Simulation summary

Calculations on CaSrNBr [R-3m] with GGA-PBEsol yield a shear modulus (Hill average) of 33.44 GPa, a Young's modulus (Hill average) of 83.41 GPa, an elastic constant C11 of 106.8 GPa, an elastic constant C12 of 34.76 GPa and an elastic constant C13 of 28.19 GPa. Calculations on SrH2CaO2BrCl [Cm] with GGA-PBEsol yield a shear modulus (Hill average) of 11.10 GPa, a Young's modulus (Hill average) of 29.72 GPa, a Poisson's ratio (Hill average) of 0.338, a longitudinal speed of sound in a polycrystal of 3.767 km/s and a transverse speed of sound in a polycrystal of 1.862 km/s. With PET-OMat-S (machine-learned potential), we obtain for CoCuRu [Pmm2] a shear modulus (Hill average) of 85.80 GPa, a Young's modulus (Hill average) of 222.9 GPa, a Poisson's ratio (Hill average) of 0.299, a longitudinal speed of sound in a polycrystal of 5.465 km/s, a transverse speed of sound in a polycrystal of 2.925 km/s and an elastic Debye temperature of 420.9 K. Calculations on Zn2CuLaSi [Imm2] with PET-OMAD-S (machine-learned potential) yield a shear modulus (Hill average) of 41.18 GPa, a Young's modulus (Hill average) of 106.8 GPa, a Poisson's ratio (Hill average) of 0.297, a longitudinal speed of sound in a polycrystal of 4.574 km/s, a transverse speed of sound in a polycrystal of 2.458 km/s and an elastic Debye temperature of 314.1 K. With SevenNet-0 (machine-learned potential), we obtain for GaW2C [R3m] a shear modulus (Hill average) of 48.04 GPa, a Young's modulus (Hill average) of 133.3 GPa, an elastic constant C11 of 272.3 GPa, an elastic constant C12 of 146.5 GPa, an elastic constant C13 of 158.1 GPa and an elastic constant C33 of 311.9 GPa. Calculations on Ba2GeTe4 [P2_1/m] with PET-OMat-S (machine-learned potential) yield a shear modulus (Hill average) of 7.81 GPa, a Young's modulus (Hill average) of 20.71 GPa, a highest zone-centre vibration of the computed cell of 221.4 cm⁻¹, a Poisson's ratio (Hill average) of 0.327, a longitudinal speed of sound in a polycrystal of 2.428 km/s and a transverse speed of sound in a polycrystal of 1.232 km/s. Calculations on Zr4B2TeSe [P-6m2] with MACE-MPA-0 (machine-learned potential) yield a shear modulus (Hill average) of 93.22 GPa, a Young's modulus (Hill average) of 229.5 GPa, an elastic constant C11 of 247.6 GPa, an elastic constant C12 of 70.71 GPa, an elastic constant C13 of 95.44 GPa and an elastic constant C33 of 264.6 GPa. Calculations on AuAg3Ti4Zr4 [I4mm] with SevenNet-l3i5 (machine-learned potential) yield a shear modulus (Hill average) of 31.55 GPa, a Young's modulus (Hill average) of 86.63 GPa, an elastic constant C11 of 161.8 GPa, an elastic constant C12 of 74.25 GPa, an elastic constant C13 of 96.76 GPa and an elastic constant C33 of 167.8 GPa. Calculations on Ru3PdCo4 [P-6m2] with MACE-MPA-0 (machine-learned potential) (remark: not the ground state) yield a shear modulus (Hill average) of 112.8 GPa, a Young's modulus (Hill average) of 287.2 GPa, an elastic constant C11 of 372.5 GPa, an elastic constant C12 of 138.6 GPa, an elastic constant C13 of 120.9 GPa and an elastic constant C33 of 396.7 GPa. Calculations on NiMoSi2 [P4/nmm] with PET-OMAD-S (machine-learned potential) yield a shear modulus (Hill average) of 102.1 GPa, a Young's modulus (Hill average) of 261.2 GPa, an elastic constant C11 of 289.4 GPa, an elastic constant C12 of 186.6 GPa, an elastic constant C13 of 132.2 GPa and an elastic constant C33 of 299.3 GPa. With MACE-MPA-0 (machine-learned potential), we obtain for V2Si [I4/mcm] a shear modulus (Hill average) of 79.15 GPa, a Young's modulus (Hill average) of 206.9 GPa, an elastic constant C11 of 265.1 GPa, an elastic constant C12 of 169.1 GPa, an elastic constant C13 of 124.7 GPa and an elastic constant C33 of 252.1 GPa. Measurements on Ga2ZnO4 (Fd-3m) find a Young's modulus of 227 GPa (polycrystal). Calculations on Ga2ZnO4 [Imma] with GGA-PBEsol yield a shear modulus (Hill average) of 80.15 GPa, a Young's modulus (Hill average) of 211.4 GPa, a Poisson's ratio (Hill average) of 0.319, a longitudinal speed of sound in a polycrystal of 6.979 km/s and a transverse speed of sound in a polycrystal of 3.598 km/s. Calculations on Ga4Pt2Sc [R-3m] with SevenNet-0 (machine-learned potential) yield a shear modulus (Hill average) of 16.23 GPa, a Young's modulus (Hill average) of 46.51 GPa, an elastic constant C11 of 162.2 GPa, an elastic constant C12 of 114.3 GPa, an elastic constant C13 of 91.05 GPa and an elastic constant C33 of 137.6 GPa. With MACE-MPA-0 (machine-learned potential), we obtain for Sn3YLa4 [I4/mcm] a shear modulus (Hill average) of 25.07 GPa, a Young's modulus (Hill average) of 63.29 GPa, an elastic constant C11 of 94.12 GPa, an elastic constant C12 of 34.15 GPa, an elastic constant C13 of 20.59 GPa and an elastic constant C33 of 68.53 GPa. With PET-OMAD-S (machine-learned potential), we obtain for La3GeS2 [C2/m] (C2/m ordering) a shear modulus (Hill average) of 21.51 GPa, a Young's modulus (Hill average) of 58.75 GPa, a highest zone-centre vibration of the computed cell of 234.9 cm⁻¹, an energy relative to the Immm order of 7.074 meV/atom, a Poisson's ratio (Hill average) of 0.365 and a longitudinal speed of sound in a polycrystal of 4.192 km/s. With MACE-MPA-0 (machine-learned potential), we obtain for NbHfK2O6 [Fm-3m] a shear modulus (Hill average) of 80.91 GPa, a Young's modulus (Hill average) of 204.4 GPa, an elastic constant C11 of 297.2 GPa, an elastic constant C12 of 67.18 GPa, an elastic constant C44 of 63.74 GPa and a Poisson's ratio (Hill average) of 0.263. Calculations on RhRbTe2 [R-3m] with PET-OMat-S (machine-learned potential) yield a shear modulus (Hill average) of 21.46 GPa, a Young's modulus (Hill average) of 54.86 GPa, an elastic constant C11 of 91.10 GPa, an elastic constant C12 of 33.33 GPa, an elastic constant C13 of 21.90 GPa and an elastic constant C33 of 52.56 GPa. Calculations on GaLi2BO4 [I-4] with GGA-PBEsol yield a shear modulus (Hill average) of 66.28 GPa, a Young's modulus (Hill average) of 167.8 GPa, an elastic constant C11 of 196.1 GPa, an elastic constant C12 of 52.08 GPa and an elastic constant C13 of 105.3 GPa. With PET-OMAD-S (machine-learned potential), we obtain for Pb2Pt5Sc [I4/mmm] a shear modulus (Hill average) of 32.67 GPa, a Young's modulus (Hill average) of 84.12 GPa, an elastic constant C11 of 157.0 GPa, an elastic constant C12 of 88.35 GPa, an elastic constant C13 of 40.01 GPa and an elastic constant C33 of 55.88 GPa. Calculations on Ga2Rh [P4/mmm] with MACE-MPA-0 (machine-learned potential) yield a shear modulus (Hill average) of 49.21 GPa, a Young's modulus (Hill average) of 130.0 GPa, an elastic constant C11 of 224.6 GPa, an elastic constant C12 of 46.84 GPa, an elastic constant C13 of 69.93 GPa and an elastic constant C33 of 277.8 GPa. Calculations on AgLiIn2Te4 [Aem2] with PET-OMat-S+D3(BJ) (machine-learned potential) yield a shear modulus (Hill average) of 8.99 GPa, a Young's modulus (Hill average) of 24.64 GPa, a highest zone-centre vibration of the computed cell of 360.8 cm⁻¹, an energy relative to the I-4 order of 27.99 meV/atom, a Poisson's ratio (Hill average) of 0.370 and a longitudinal speed of sound in a polycrystal of 2.837 km/s.